- Ga2Ti2O7 [P21/c], Al substituting for Ga, 1 in 8: RS-DDH calculated maximum bandgap in the neighbourhood of the Fermi energy 6.069 eV, calculated E_gap (HOMO-LUMO) 6.069 eV
- rhombohedral CdO4U [R-3m]: HSE06 hybrid DFT calculated maximum bandgap in the neighbourhood of the Fermi energy 3.534 eV, calculated E_gap (HOMO-LUMO) 3.534 eV
- monoclinic CGe5Si6 [C2]: HSE06 hybrid DFT calculated maximum bandgap in the neighbourhood of the Fermi energy 0.694 eV, calculated E_gap (HOMO-LUMO) 0.694 eV
- rhombohedral LiO6ScTi2 [R3], substitutional bismuth on the titanium site (Bi_{Ti}) (6-fold site), site fraction 1/8: r2SCAN meta-GGA (remark: doubtful) calculated maximum bandgap in the neighbourhood of the Fermi energy 1.513 eV
- orthorhombic Hg2Se7Zn5 [Imm2], substitutional copper on the mercury site (Cu_{Hg}), site fraction 1/4: HSE06 hybrid DFT (remark: doubtful) calculated maximum bandgap in the neighbourhood of the Fermi energy 1.181 eV, total magnetic moment per cell 0.002 μB, largest on-site spin moment 0.000 μB
- 2H-MoTe2 [P63/mmc]: DFT-LDA calculated maximum bandgap in the neighbourhood of the Fermi energy 0.685 eV, calculated E_gap (HOMO-LUMO) 0.685 eV; vs experiment: band gap 0.88 eV (2H, 300 K, infrared measurement at ambient conditions)
- orthorhombic Al2GaInN4 [Amm2]: DD-r2SCANH+SOC calculated maximum bandgap in the neighbourhood of the Fermi energy 3.522 eV, calculated E_gap (HOMO-LUMO) 3.522 eV
- beta-Y2Si2O7 [C2/m], Na substituting for Y, 1 in 6: HSE06 hybrid DFT calculated maximum bandgap in the neighbourhood of the Fermi energy 5.465 eV, calculated E_gap (HOMO-LUMO) 0.184 eV, total magnetic moment per cell 2 μB, largest on-site spin moment 0.323 μB
- monoclinic MgNa2Se4Zr [P2/m], neutral vacant magnesium site (Va_{Mg}), 32-atom simulation cell: DFT (PBEsol) calculated maximum bandgap in the neighbourhood of the Fermi energy 0.671 eV, calculated E_gap (HOMO-LUMO) 0.000 eV
- InGa3Al2P6 [C2], neutral In-on-Al antisite, 36-atom cell: BEEF-vdW calculated maximum bandgap in the neighbourhood of the Fermi energy 1.636 eV, calculated E_gap (HOMO-LUMO) 1.636 eV
- rhombohedral AgF2Rb [R-3m], neutral rubidium-on-silver antisite (Rb_{Ag}), 28-atom simulation cell: HISS calculated maximum bandgap in the neighbourhood of the Fermi energy 5.082 eV, calculated E_gap (HOMO-LUMO) 5.082 eV
- orthorhombic HfO4Zn2 [Imma], substitutional antimony on the zinc site (Sb_{Zn}) (4-fold site), site fraction 1/8: HSE06 hybrid DFT calculated maximum bandgap in the neighbourhood of the Fermi energy 1.347 eV, calculated E_gap (HOMO-LUMO) 0.995 eV, total magnetic moment per cell 1 μB, largest on-site spin moment 0.514 μB
- tetragonal GeNbO6Sc [P4_2nm]: r2SCAN meta-GGA calculated maximum bandgap in the neighbourhood of the Fermi energy 2.545 eV, calculated E_gap (HOMO-LUMO) 2.545 eV
- cubic H6LiNa2Rh [Fm-3m]: vdW-DF2 calculated maximum bandgap in the neighbourhood of the Fermi energy 3.198 eV, calculated E_gap (HOMO-LUMO) 3.198 eV
- triclinic NbO10TaV2 [P1], neutral vacant oxygen site (Va_{O}) (site 7 of 10), 28-atom simulation cell: DSH calculated maximum bandgap in the neighbourhood of the Fermi energy 4.202 eV, calculated E_gap (HOMO-LUMO) 4.202 eV, total magnetic moment per cell 2 μB, largest on-site spin moment 0.850 μB
- Al2S3 [I41md], neutral Al vacancy, 40-atom cell: HSE06 hybrid DFT calculated maximum bandgap in the neighbourhood of the Fermi energy 1.831 eV, calculated E_gap (HOMO-LUMO) 1.831 eV, total magnetic moment per cell 1 μB, largest on-site spin moment 0.338 μB; vs experiment: undoped Al2S3 (P61): band gap 4.1 eV
- Sn3Ge4Se2Te5 [Cm], S substituting for Te (site 4 of 5), 6.67% S: PBE0-1/3 (remark: doubtful) calculated maximum bandgap in the neighbourhood of the Fermi energy 1.083 eV, calculated E_gap (HOMO-LUMO) 1.083 eV
- AgBiW2O8 [C2/m], neutral O vacancy (site 3 of 5), 24-atom cell: HSE06 hybrid DFT calculated maximum bandgap in the neighbourhood of the Fermi energy 1.947 eV, calculated E_gap (HOMO-LUMO) 1.947 eV
- monoclinic Mg7O8Zn [Cm], neutral native oxygen interstitial (O_{i}), 32-atom simulation cell: B1WC calculated maximum bandgap in the neighbourhood of the Fermi energy 4.187 eV, calculated E_gap (HOMO-LUMO) 4.187 eV
- LiTiP2O7 [P21]: CAM-B3LYP (remark: doubtful) calculated maximum bandgap in the neighbourhood of the Fermi energy 6.840 eV
- orthorhombic Br3CaCs [Cmcm], substitutional barium on the cesium site (Ba_{Cs}), site fraction 1/6: HSE06 hybrid DFT calculated maximum bandgap in the neighbourhood of the Fermi energy 5.442 eV, calculated E_gap (HOMO-LUMO) 0.000 eV
- orthorhombic N2ScY [Pmm2]: r2SCAN meta-GGA calculated maximum bandgap in the neighbourhood of the Fermi energy 0.480 eV, calculated E_gap (HOMO-LUMO) 0.480 eV
- cubic CoO6Sr2Ta [Fm-3m], substitutional potassium on the strontium site (K_{Sr}), site fraction 1/8: AM05+U (remark: doubtful: the cells may be in different spin or electronic states, so their differences needn't come from the stated change) calculated maximum bandgap in the neighbourhood of the Fermi energy 0.454 eV, calculated E_gap (HOMO-LUMO) 0.000 eV
- orthorhombic Cd3MgS2Se2 [Amm2]: N12 calculated maximum bandgap in the neighbourhood of the Fermi energy 1.254 eV, calculated E_gap (HOMO-LUMO) 1.254 eV